First-principles data

At the r2SCAN meta-GGA level, BaSn2BrF5 in #129 shows a V_zz(Ba) of -2.78 ×10²¹ V/m², a Ba-site field-gradient asymmetry parameter of 0.00, a Ba quadrupolar coupling constant C_Q (absolute value) of 15.9 MHz, a highest NQR transition frequency for Ba of 7.94 MHz, a V_zz(Br) of -1.29 ×10²¹ V/m² and a Br-site field-gradient asymmetry parameter of 0.00.

According to r2SCAN meta-GGA, Li3TaO4 in P2/c has a mean linear CTE at 300 K of 19.6 10⁻⁶/K, an α_L (full QHA, 300 K) of 22.0 10⁻⁶/K, a Grüneisen parameter γ at 300 K of 1.68, a (∂P/∂T)_V at 300 K of 5.6 MPa/K, a zero-point lattice expansion ΔV/V of 1.54 % of volume and a 300 K volume of 9.54 Å³ per atom. As measured, Li3TaO4 (C2/c) has a volume of 9.43 Å³/atom (293 K, diffraction).

According to GGA-PBEsol, InB2AlP4 in #6 has an average DOS within approximately ±0.4 eV of the Fermi level of 0.085 states/eV per atom, a G_VRH of 56.96 GPa, a Young's modulus E in the Hill approximation of 142.6 GPa, a highest Gamma-point phonon wavenumber of the calculated cell of 717.2 cm-1, a ν_VRH of 0.252 and a H_V (empirical estimate) of 8.600 GPa.

According to r2SCAN meta-GGA, Sn-119 Mossbauer data on CaLa2Sn9 in #123 has a mean isomer shift δ with respect to CaSnO3 or SnO2 of 2.51 mm/s.